Simulation summary

monoclinic LiEuO₂ (P2₁/c)
functional: the Hubbard-I limit (on PBEsol, with multiplets scaled to measurement)
CT energy (filled bands → 4f): 3.33 eV
lanthanide valence in the Hubbard-I approximation: 3